orthorhombic ZrSiTe4 (No. 36); r2SCAN+rVV10 (remark: without LO-TO splitting); highest zone-center phonon: 348 cm⁻¹
La2Co2In (Immm); DFT-r2SCAN; plasma frequency: 2.47 eV; rms Fermi velocity: 2.38 ×10⁵ m/s; resistivity times mean free path: 20.7 ×10⁻¹⁶ Ω m²; lowest plasma frequency: 2.18 eV; highest plasma frequency: 2.90 eV; resistivity times mean free path along best axis: 15.8 ×10⁻¹⁶ Ω m²
orthorhombic NaPd2AuSi2 (No. 74); DFT-r2SCAN; magnetic moment: 0.00 μB per atom
tetragonal HfNi2Al5 (No. 139), (116) slab, spin polarisation off; DFT-r2SCAN; surface energy: 1.84 J/m²
Mg3Al2Si3O12 garnet; DFT-r2SCAN; electron Frohlich coupling: 2.42; electron polaron binding: 185 meV; electron polaron mass: 0.66 m_e; hole Frohlich coupling: 10.6; mean longitudinal polar phonon: 74 meV
Rb2PtH4 (P42/mnm); DFT-r2SCAN; rms displacement at 298 K (Rb, c): 0.178 Å; rms displacement at 298 K (Rb, perpendicular to c): 0.166 Å; rms displacement at 298 K (Pt, c): 0.152 Å; rms displacement at 298 K (Pt, perpendicular to c): 0.141 Å; rms displacement at 298 K (H, c): 0.202 Å; rms displacement at 298 K (H, perpendicular to c): 0.222 Å
triclinic AuFeIBr3 (No. 1); r2SCAN+D3(BJ) (remark: doubtful); electron effective mass: 3.72 electron masses
Ba3O2S (P-3m1), (10-11) surface, ending in half a plane of S over Ba; DFT-r2SCAN; filled surface states above valence top: 0.27 eV; tensile surface stress averaged over directions: 1.0 N/m
Ba0.5Pb0.5Sn0.75Ti0.25O3/BaHfxSn1−xO3 (x = 0.5) interface grown on Ba0.5Pb0.5Sn0.75Ti0.25O3(001); a dielectric-dependent hybrid + spin-orbit coupling (remark: this method failed a lab check: barrier for electrons); electron barrier from the first layer into the second: 2.257 eV
amorphous silicon aluminum oxynitride (Si0.76Al0.24O1.742N0.092); r2SCAN+rVV10 (remark: a learned potential made the glass); density: 2.38 g/cm³
tetragonal Sr4Bi2N (No. 139); r2SCAN+rVV10; states at the Fermi level: 0.49 per eV per atom
monoclinic Hg2SO3F4 (No. 4); HSE06+D3; calculated least direct gap: 2.82 eV; calculated band gap with spin-orbit coupling: 2.60 eV; density: 6.71 g/cm³; energy above competing phases: 22 meV/atom
Fr2NaTlI6 (Fm-3m); r2SCAN+rVV10; energy above hull: 43 meV/atom; density: 5.39 g/cm³; formation energy with spin-orbit coupling: -1.105 eV/atom
3R-CuGaO2; DFT-HSE06; calculated smallest direct gap: 3.793 eV; vs measured: CuGaO2 (Pna21): band gap = 1.47 eV (powder, diffuse reflectance absorption edge)
rhombohedral In3AlO6 (No. 148); DFT-r2SCAN; volume: 11.8 Å³ per atom
double perovskite Ba2InNbO6; DFT-r2SCAN; lattice thermal conductivity in r2SCAN at 300 K in the best direction: 5.61 W/(m K)
monoclinic Tl2HoErSe4 (No. 10); r2SCAN+rVV10 (remark: 4f levels left out); energy above hull: 0.0 meV/atom; density: 7.83 g/cm³; formation energy with spin-orbit coupling: -1.569 eV/atom
BaSeO4 (I41/a); DFT-r2SCAN; mean Bader basin volume (Ba): 24.0 Å³; mean Bader basin volume (Se): 8.0 Å³; mean Bader basin volume (O): 15.9 Å³
orthorhombic CdZnTeSe (No. 24); DFT-HSE06; calculated band gap: 1.64 eV
orthorhombic IrSi2 (No. 64); DFT-r2SCAN; elastic constant (C44): 84.3 GPa; elastic constant (C55): 108 GPa; elastic constant (C66): 107 GPa
Cu (100)/AlGaN2 (010) [wurtzite (10-10)]; r2SCAN+rVV10 (remark: this method failed a lab check: work of separation); work of separation: 2.18 J/m²
tetragonal ScRu2GeP (No. 107); DFT-HSE06; lowest optical phonon at the zone centre (negative if imaginary): 144.4 cm⁻¹
tetragonal BeCdSi2P4 (No. 82), vacant phosphorus site (Va(P)); r2SCAN with HSE06 band edges; zero phonon line (hole capture at charge -1): 1.28 eV; relaxation energy (hole capture at charge -1): 0.14 eV; mean phonon energy (hole capture at charge -1): 38 meV; lower bound on the Huang Rhys factor (hole capture at charge -1): 3.8; classical barrier to nonradiative capture (hole capture at charge -1): 2.27 eV; emission peak if radiative (hole capture at charge -1): 1.13 eV
CsAgPSe3 (P21/c), at 300 K; r2SCAN+rVV10; lattice thermal conductivity: 0.38 W/(m K); isotopically pure lattice thermal conductivity: 0.38 W/(m K); lattice thermal conductivity in 100 nm grains: 0.34 W/(m K); lattice thermal diffusivity: 0.29 mm²/s; isochoric heat capacity: 1.31 MJ/(m³ K); heat capacity weighted anharmonic linewidth percent of frequency: 5.4
tetragonal Ba2YFe3O8 (No. 123); r2SCAN+U; mean on site force constant (Ba): 130 N/m; mean on site force constant (Y): 172 N/m; mean on site force constant (Fe): 259 N/m; mean on site force constant (O): 157 N/m
triclinic Li2Sc3Cr3O6(CO3)4 (No. 2), transition: Néel; r2SCAN fit to orders; mean-field Néel temperature by the fit to orders: 559 K; Curie-Weiss temperature by the fit to orders: -902 K; magnon bandwidth by the fit to orders: 105 meV; magnon speed by the fit to orders: 7.7 km/s
Lu4Zr3O12 (P1), interstitial Zr; r2SCAN with HSE06 band edges; zero phonon line (hole capture at charge +3): 3.62 eV; relaxation energy (hole capture at charge +3): 1.07 eV; mean phonon energy (hole capture at charge +3): 62 meV; lower bound on the Huang Rhys factor (hole capture at charge +3): 17.1; classical barrier to nonradiative capture (hole capture at charge +3): 1.52 eV; emission peak if radiative (hole capture at charge +3): 2.55 eV
monoclinic Ba3GaAs (No. 12); r2SCAN+rVV10; formation energy: -0.81 eV per atom
orthorhombic TaNb2P5 (No. 36); HISS; calculated band gap: 0.00 eV
hexagonal Rb6ZnS4 (No. 186); r2SCAN+rVV10; mean Bader basin volume (Rb): 28.5 Å³; mean Bader basin volume (Zn): 13.7 Å³; mean Bader basin volume (S): 37.9 Å³
monoclinic Hf2Cr4Zn3C3 (No. 15); DFT-r2SCAN; mean Bader charge (Hf): 1.75 e; mean Bader charge (Cr): 0.89 e; mean Bader charge (Zn): -0.59 e; mean Bader charge (C): -1.76 e
LuAl2Ga2N5 (R3m); DFT-PBEsol; hole mass (harmonic mean over directions): 0.693 m_e